Calculated properties

WTc₂Si (space group Fm3̄m) was studied in r2SCAN, where its cell volume per atom equals 14.0 Å³ per atom. ScZrZn₄Ga₂ (space group P6̄m2) was studied in PBEsol, where its cell volume per atom equals 16.3 Å³ per atom. In experiments on unstrained CoPt (P4/mmm), the volume is 13.34 Å³/atom (diffraction). Within optB88-vdW, fct CoPt (+1% [001] uniaxial strain) is found to have a cell volume per atom of 13.5 Å³ per atom. LaPtCu4 (space group F-43m) was studied in r2SCAN, where its cell volume per atom equals 15.3 Å³ per atom. Within r2SCAN, La₆Ir₂PtN (space group P2₁/c) is found to have a cell volume per atom of 26.9 Å³ per atom. Within r2SCAN, InGa₃N₃As (space group R3m) is found to have a cell volume per atom of 15.1 Å³ per atom. Sr₅Bi₃ (space group P6₃/mcm) was studied in r²SCAN+rVV10, where its cell volume per atom equals 37.9 Å³ per atom. CdSbP (space group P4₁22) was studied in r2SCAN, where its cell volume per atom equals 27.0 Å³ per atom. PdSi₄P₄ (space group P1) was studied in r2SCAN, where its cell volume per atom equals 18.0 Å³ per atom. Within WC, CdSnCl₆ (space group P312) is found to have a cell volume per atom of 24.1 Å³ per atom. Ti₇W₆O₃₀ (space group P3) was studied in LDA, where its cell volume per atom equals 12.1 Å³ per atom. Within SCAN+rVV10, HfTiN₂O (space group I4mm) is found to have a cell volume per atom of 15.5 Å³ per atom. La4Hf (space group R-3m) (at 2 GPa) was studied in PET-MAD-S 1.6 (machine-learned potential), where its cell volume per atom equals 30.4 Å³ per atom. LiZnInF6 (space group P321) was studied in r2SCAN, where its cell volume per atom equals 11.7 Å³ per atom. Within PBEsol, Ba₂AlTaO₆ (space group Fm3̄m) is found to have a cell volume per atom of 12.5 Å³ per atom. NiFe2O4 (space group Ima2) was studied in r²SCAN+U, where its cell volume per atom equals 10.8 Å³ per atom. Within r2SCAN, BaCaSn (space group Pnma) is found to have a cell volume per atom of 38.1 Å³ per atom. CrB2P4 (space group P63/mmc) was studied in HSE06, where its cell volume per atom equals 12.9 Å³ per atom. Zr3Pt2NiGe3 (space group P3m1) (+1% biaxial strain in the (11-20) plane) was studied in PET-OMAD-S (machine-learned potential), where its cell volume per atom equals 18.6 Å³ per atom. Within PBEsol, CdIn₂SiN₄ (space group I4̄2m) (P = 10 GPa) is found to have a cell volume per atom of 12.8 Å³ per atom. Within r2SCAN, CoAl₃ (space group P6₃/mmc) (+2.25% [0001] uniaxial strain) is found to have a cell volume per atom of 14.0 Å³ per atom. Within r2SCAN, Mg3Hg3Se5Te (space group P3m1) is found to have a cell volume per atom of 28.9 Å³ per atom. W₅Al₂C₃ (space group R3̄m) (biaxially strained by -4.5% in the (112̄0) plane) was studied in PET-MAD-S 1.6 (machine-learned potential), where its cell volume per atom equals 12.1 Å³ per atom. Within r2SCAN, Ba2Pd4In3Ga (space group P-4m2) is found to have a cell volume per atom of 24.0 Å³ per atom. Ru₂PtNi (space group R3m) was studied in SevenNet-0 (machine-learned potential), where its cell volume per atom equals 13.5 Å³ per atom. Within r2SCAN, AlB2As2Sb (space group P3m1) is found to have a cell volume per atom of 18.3 Å³ per atom. Within optB88-vdW, NbRuRhPt (space group Pmmm) is found to have a cell volume per atom of 15.2 Å³ per atom. Within r2SCAN, Li3CrPu3S8 (space group R-3m) is found to have a cell volume per atom of 21.4 Å³ per atom. Within r2SCAN, ScPtAl4Ge2 (space group R-3m) is found to have a cell volume per atom of 18.6 Å³ per atom. As measured, unstrained CaAl2O4 (P21/c) has a volume of 12.76 Å³/atom (diffraction). Within PBEsol, CaAl₂O₄ (space group P2₁/m) (biaxially strained by +1.6% in the (001) plane) is found to have a cell volume per atom of 10.6 Å³ per atom. Within r²SCAN+rVV10, K₃Rh₂Cl₉ (space group P6₃/mmc) is found to have a cell volume per atom of 24.6 Å³ per atom. Y₂Co₂SiGe (space group Imma) was studied in r2SCAN, where its cell volume per atom equals 17.8 Å³ per atom.